First-principles data

With r2SCAN+D3(BJ), we obtain for NbW$_{3}$S$_{5}$Te$_{3}$ in P3m1, no. 156 (ε$_{biax}$ = +1.5% in the (0001) plane) a computed band gap E$_{g}$ of 0.00 eV. Calculations on C$_{5}$H$_{4}$N$_{2}$O$_{2}$ in Pnma, no. 62 with HSE06 yield a computed band gap E$_{g}$ of 3.94 eV. Calculations on NaS$_{2}$ in I-42d, no. 122 with DD-r2SCANH yield a computed band gap E$_{g}$ of 3.80 eV. Calculations on armstrongite (CaZrSi$_{6}$O$_{15}$·2H$_{2}$O) with HSE06 yield a computed band gap E$_{g}$ of 6.76 eV. With HSE06, we obtain for Hg$_{2}$ReF$_{6}$ in P-31m, no. 162 a computed band gap E$_{g}$ of 0.00 eV. Calculations on Cs$_{3}$TlPb$_{2}$(CO$_{3}$)$_{2}$AtF$_{3}$ in P-6m2, no. 187 with HSE06 yield a computed band gap E$_{g}$ of 3.15 eV. Calculations on BaCa$_{2}$O$_{3}$ in P-3m1, no. 164 with HSE06 with spin-orbit coupling yield a computed band gap E$_{g}$ of 3.84 eV. With vdW-DF3-opt2, we obtain for Ni2AuIn in P4/mmm a computed band gap E$_{g}$ of 0.00 eV. Calculations on KLiCuF$_{6}$ in C2/m, no. 12 with HSE06 yield a computed band gap E$_{g}$ of 1.06 eV. With HSE06, we obtain for C$_{13}$H$_{13}$N in P2$_{1}$, no. 4 a computed band gap E$_{g}$ of 4.05 eV. With rev-vdW-DF2, we obtain for AgAuNb$_{4}$Br$_{4}$F$_{24}$ in P-1, no. 2 a computed band gap E$_{g}$ of 0.26 eV. With mTASK, we obtain for LaZrN$_{2}$I in P2$_{1}$/m, no. 11 (under 2 GPa) a computed band gap E$_{g}$ of 3.03 eV. Calculations on Pd$_{6}$Au$_{5}$As in Immm, no. 71 with r2SCAN yield a computed band gap E$_{g}$ of 0.00 eV. With GW (G0W0 from r2SCAN), we obtain for NiCO$_{3}$ in R-3c, no. 167 a computed band gap E$_{g}$ of 5.42 eV. Calculations on Sr$_{6}$Te$_{3}$S$_{2}$Se in C2, no. 5 with HSE06 yield a computed band gap E$_{g}$ of 2.61 eV. As measured, SrFeO3 (Pm-3m) has a band gap of 0.0 eV (film, ellipsometry). With HLE17, we obtain for cubic perovskite SrFeO$_{3}$ in Pm-3m, no. 221 (ε$_{biax}$ = +1% in the (001) plane) a computed band gap E$_{g}$ of 0.00 eV. Calculations on ordered Ga$_{0.2}$Al$_{0.8}$N in I-4, no. 82 with DD-r2SCANH yield a computed band gap E$_{g}$ of 5.39 eV. Calculations on CdAg$_{3}$ in Cmcm, no. 63 with PBEsol yield a computed band gap E$_{g}$ of 0.00 eV. Calculations on BiMo$_{2}$S$_{2}$ in P2$_{1}$/m, no. 11 with HSE06 yield a computed band gap E$_{g}$ of 0.00 eV. Calculations on Rb$_{3}$Bi$_{2}$ScS$_{6}$ in C2/m, no. 12 with r2SCAN+rVV10 yield a computed band gap E$_{g}$ of 2.21 eV. With HSE06, we obtain for Ba$_{2}$CdO$_{2}$Br$_{2}$ in C2/m, no. 12 a computed band gap E$_{g}$ of 4.76 eV. With PBEsol, we obtain for NaAgCdGeSe$_{4}$ in I-4, no. 82 a computed band gap E$_{g}$ of 0.74 eV. With r2SCAN, we obtain for Sr$_{2}$Pt$_{6}$GeP in Pmmn, no. 59 a computed band gap E$_{g}$ of 0.00 eV. With HSE06, we obtain for CaBe2PAs in I4mm a computed band gap E$_{g}$ of 1.28 eV. With HSE06, we obtain for Pb$_{2}$HfO$_{6}$ in P4$_{2}$/mnm, no. 136 a computed band gap E$_{g}$ of 2.10 eV. Calculations on LiCa2BiTi4O12 in P42mc with r2SCANh yield a computed band gap E$_{g}$ of 2.80 eV. With r2SCAN, we obtain for YCuS$_{2}$ in Cm, no. 8 a computed band gap E$_{g}$ of 1.58 eV. With optB88-vdW, we obtain for the (0 1 0) facet of ordered Cd$_{0.75}$Zn$_{0.25}$S$_{0.75}$Se$_{0.25}$ in Cm, no. 8 (6.1 Å thick layer) a computed band gap E$_{g}$ of 1.97 eV. With B1WC, we obtain for GaAl$_{2}$As$_{3}$ in Pmn2$_{1}$, no. 31 a computed band gap E$_{g}$ of 2.13 eV. With HSE06, we obtain for ordered Ba$_{2}$CdSb$_{1.5}$P$_{0.5}$ in Cm, no. 8 (at the lattice parameters of Ba$_{4}$Zn$_{2}$Sb$_{3}$P) a computed band gap E$_{g}$ of 0.91 eV. With r2SCAN+rVV10, we obtain for SiAs$_{2}$Se$_{7}$ in P1, no. 1 a computed band gap E$_{g}$ of 1.21 eV. With HSE12, we obtain for Ba$_{3}$Cu$_{6}$SiGe$_{2}$ in C2/m, no. 12 (ε$_{biax}$ = +2.25% in the (001) plane) a computed band gap E$_{g}$ of 0.00 eV.